Calculations on ZrNi7 (#187) with r2SCAN yield a DOS within ~0.2 eV of E_F of 1.326 states/eV per atom, a spin polarization near E_F of -71.50 %, a G_VRH of 57.91 GPa, a polycrystalline Young's modulus (Hill) of 158.0 GPa, an elastic tensor component C11 of 269.4 GPa and an elastic tensor component C12 of 163.3 GPa.

With r2SCAN, we obtain for NdZnPO (R-3m) a Nd–O nearest-neighbor distance of 2.37 angstrom and a Zn–P nearest-neighbor distance of 2.40 angstrom.

Calculations on HfZrSi2O8 (#82) (-1.2% isotropic strain within the (001) plane) with PBEsol yield a cell volume per atom of 9.6 Å³ per atom.

With r²SCAN+rVV10 with HSE06 band edges, we obtain for S on the Si site (S_Si) in SiS2 (#14) a 300 K emission peak width (FWHM) for capture of a VBM hole by the -1 charge state of 0.50 eV.

With LMBJ, we obtain for Ge substituting for Si in HfSiO4 (I41/amd) (1 in 8) a calculated widest band gap in the vicinity of the Fermi level of 7.259 eV and a calculated energy of the lowest unoccupied state relative to the highest occupied state of 7.259 eV. Experiment gives undoped HfSiO4 (amorphous) a band gap of 6.0 eV.

Calculations on La3BeSbS7 (#173) (temp. 600 K) with r2SCAN yield a κ_ph ∥ a of 0.67 W/(m K), a κ_ph ∥ b of 0.67 W/(m K) and a κ_L along c of 0.80 W/(m K).

Calculations on TiTa2Mo (#123) with r2SCAN yield an ε_2^inter(0.5 eV) of 149, an ε_2^inter(0.75 eV) of 57, an ε_2^inter(1 eV) of 27, an ε_2^inter(1.25 eV) of 20, an ε_2^inter(1.5 eV) of 24 and an ε_2^inter(2 eV) of 19.

With r2SCAN, we obtain for LaCu3Zn (#107) a cell volume per atom of 17.6 Å³ per atom.

With r2SCAN, we obtain for ScHf2Ni4Ge4 (Immm) a ħω_p of 2.41 eV, a root mean square (RMS) electron velocity on the Fermi surface of 2.45 ×10⁵ m/s, a bulk resistivity × electron mean free path of 25.0 ×10⁻¹⁶ Ω m², a lowest Drude plasma frequency of 1.84 eV, an ω_p,max of 2.65 eV and a ρ × λ (best axis) of 20.3 ×10⁻¹⁶ Ω m².

With r²SCAN+rVV10 shifted to the HSE06 gap, we obtain for C2H7IN6 (#33) an energy at which direct absorption first reaches 1 per micrometre of 4.32 eV, a calculated E_onset − E_g of 0.21 eV, an energy at which direct absorption first reaches 10 per micrometre of 5.38 eV, a direct contribution to the absorption coefficient at 589 nm of 0.00 per μm and a maximum theoretical PV efficiency for a 0.5-micrometer-thick absorber (direct absorption only) of 0.0 %.

With r2SCAN, we obtain for YbIrSb (#62) a ρλ along the worst axis of 27.5 ×10⁻¹⁶ Ω m² and a degree of spin polarization of the current of 42 %.

Calculations on Ca4HfTa3N8 (#166) with r2SCAN (remark: metallic, and in good metals electrons carry most of the heat) yield a ratio of bulk to shear moduli (K/G) of 1.33, a compressional wave velocity of 6.99 km/s, a speed of sound (transverse waves) of 4.28 km/s, a Debye velocity of 4.73 km/s, a Debye characteristic temperature of 611 K and a minimum lattice contribution to the thermal conductivity of 1.6 W/(m K).

Calculations on MnAsO4 (#30) with r²SCAN+U shifted to the HSE06 gap yield a calculated E_onset − E_g of 0.36 eV, an energy at which direct absorption first reaches 10 per micrometre of 3.30 eV, a direct contribution to the absorption coefficient at 589 nm of 0.16 per μm and a maximum theoretical PV efficiency for a 0.5-micrometer-thick absorber (direct absorption only) of 14.6 %.

With r²SCAN+U, we obtain for Ca2MnO3(PO4) (Cm) a C11 of 104 GPa, a C12 of 46.6 GPa, a C13 of 60.0 GPa, a C22 of 119 GPa, a C23 of 72.2 GPa and a C33 of 121 GPa.

With r²SCAN+rVV10 with HSE06 band edges, we obtain for a missing Se atom (v_Se) in ZnIn2Te3Se (#1) (growth conditions most conducive to defect formation) (remark: further charges may be stable) an E_f(q = +2, E_F = E_VBM) of 1.25 eV, an E_f(q = +1, E_F = E_VBM) of 1.78 eV, an E_f(q = 0, E_F = E_VBM) of 1.52 eV, an E_f(q = -1, E_F = E_VBM) of 3.04 eV, an E_f(q = -2, E_F = E_VBM) of 4.40 eV and an E_f(q = -3, E_F = E_VBM) of 6.83 eV.

Calculations on BeSnN2 (#33) with r2SCAN yield a ρ_calc of 5.91 g/cm^3, an energy above the convex hull of competing phases of 57 meV atom⁻¹ and an atomization energy per atom of 4.62 eV/atom.

Calculations on HgWO4 (#88) with SevenNet-l3i5 (machine-learned potential) yield a cell volume per atom of 13.8 Å³ per atom. Experimentally, HgWO4 (C2/c) has a volume of 13.47 Å³/atom (295 K, diffraction).

Calculations on Ca3CoO6 (C2) with r²SCAN+U yield a m*_h,b of 9.4 m_e, a m* of holes at 9° from the normal to (100) of 9.6 m_e and a hole eff. mass (9° from c) of 33 m_e.

With r²SCAN with HSE06 band edges, we obtain for a missing Sb atom (v_Sb) in RhSbS3 (#62) (growth conditions most conducive to defect formation) (remark: further charges may be stable) an E_f(q = +1, E_F = E_VBM) of 1.74 eV, an E_f(q = -1, E_F = E_VBM) of 1.90 eV, an E_f(q = -2, E_F = E_VBM) of 2.26 eV and an E_f(q = -3, E_F = E_VBM) of 2.94 eV.

Calculations on a substitutional Mo impurity at the Ge site (Mo_Ge) (5-fold site) in tetragonal Ru2Ge3 (4.17% Mo doping) with HSE06 yield a calculated widest band gap in the vicinity of the Fermi level of 0.436 eV, a calculated energy of the lowest unoccupied state relative to the highest occupied state of 0.436 eV, a net spin magnetic moment per cell of 2 μ_B and a maximum local spin moment of 1.244 μ_B. When undoped Ru2Ge3 (high-temperature, P-4c2) is measured, the band gap is 0.34 eV (thermal gap).

With r2SCAN, we obtain for Ni3In2Ge (#191) a shear modulus G of 53 GPa and a Young's modulus of 138 GPa.

With r²SCAN with HSE06 band edges, we obtain for a missing C atom (v_C) in 27R-SiC (position 3a, x/a = 0, y/b = 0, z/c = 0.25) a zero-phonon line energy E_ZPL for capture of a hole by the defect with charge +1 of 1.68 eV, a structural relaxation energy after a defect of charge +1 captures a hole of 0.65 eV, an average phonon energy for hole capture in charge state +1 of 63 meV, a lower limit on the Huang–Rhys factor for hole capture by a center of charge +1 of 10.4, a classical barrier for nonradiative hole capture in charge state +1 of 0.41 eV and an emission peak energy for radiative hole capture in charge state +1 of 1.03 eV.

With rev-vdW-DF2, we obtain for Co2Ni2Ga3Hg (#69) a calculated energy band gap of 0.00 eV.

Calculations on electron carriers in Ba7Cl2F12 (#174) with HSE06+SOC yield a Seebeck coefficient (1e+18 cm⁻³ doping, 900 K) of -577 μV/K, a Seebeck coefficient (1e+19 cm⁻³ doping, 900 K) of -380 μV/K, a Seebeck coefficient (1e+20 cm⁻³ doping, 900 K) of -190 μV/K and a Seebeck coefficient (1e+21 cm⁻³ doping, 900 K) of -48 μV/K.

With r2SCAN, we obtain for Mg5Ag (#189) a colour parameter L* of 95, an a* of 0.00, a b* (CIELAB color) of -1 and a chroma in the CIE L*a*b* colour space of 1.

Calculations on TiIr3 (110) on top of SnO2 (110) with r²SCAN+rVV10 with HSE06 band edges (remark: this method failed a lab check: a barrier's change between two metals on one substrate) yield a Schottky barrier Φ_n of -0.193 eV and a Schottky barrier Φ_p of 3.05 eV.

With r2SCAN, we obtain for CaMn2AsN (#63) a cell volume per atom of 15.9 Å³ per atom.

Calculations on TaMnIrRh (#119) with PBEsol+DMFT yield a long-time d-shell moment in the paramagnet (maximum over sites) of 3.010 μ_B and a largest instantaneous d-shell moment m_inst of 3.315 μ_B.

With PBEsol, we obtain for Hg3ZnTe4 (Pm) (-1.2% uniaxial strain along [100]) a frequency of the lowest Γ-point optical mode (negative values denote imaginary frequencies) of 15.16 cm^-1.

Calculations on Li6NIBr2 (#12) with r2SCAN yield a zz component of the N electric-field-gradient tensor in its principal axis system of 0.75 ×10²¹ V/m², an EFG asymmetry (N) of 0.50, a magnitude of the N quadrupole coupling constant of 0.372 MHz, a highest-frequency N NQR line of 0.326 MHz, a zz component of the I electric-field-gradient tensor in its principal axis system of -19.0 ×10²¹ V/m² and an EFG asymmetry (I) of 0.18.

Calculations on K2Li2USe4 (C2/m) with HSE06 yield a calculated E_g^dir of 2.45 eV.

Calculations on a substitutional Zr impurity at the Nd site (Zr_Nd) in NdEr3S6 (#11) with r²SCAN with HSE06 band edges (remark: further charges may be stable) yield a 300 K emission peak width (FWHM) for capture of a VBM hole by the 0 charge state of 0.31 eV.